PET-OMAD-S+D3(BJ) (machine-learned potential) run on zinc-blende AsGa (F-43m), -1.5% biaxial strain in the (001) plane finished: mean atomic volume = 21.7 A^3/atom; vs experiment: unstrained AsGa (F-43m): volume 22.59 Å³/atom (diffraction)